orthorhombic SiS2 (Ibam) | HSEsol | calculated minimum direct band gap 4.106 eV
Ni2GeSi (P21) | DFT (LDA) | smallest interatomic separation 2.313 angstrom
GeI2 (R-3m, No. 166) | r²SCAN+rVV10 | calculated VBM–CBM gap 2.19 eV; vs measured: GeI2 (P-3m1): band gap = 2.59 eV (optical measurement)
elpasolite Br6Cs2GdNa | r²SCAN+rVV10 (remark: the magnetic order is undecided) | total magnetic moment per atom 0.70 μ_B/atom
Cs2HgPt (Fm-3m, No. 225) | r²SCAN+rVV10 | shear modulus 6 GPa | elastic modulus (E) 17 GPa
AsP2SbSe6 (P1, No. 1), NSP calculation | vdW-DF-cx | ρ 4.91 g/cc
Cl4OW (I4, No. 79) | r²SCAN, of the electrons alone | birefringence δ 0.092 | refraction index 1.986
AgAsSe (R-3m, No. 166) | r²SCAN+rVV10 | ρ 5.97 g/cc | E_compound − E_competing phases 94 meV/atom | cohesive energy 2.99 eV atom⁻¹ | density of states at the Fermi level 0.02 per eV per atom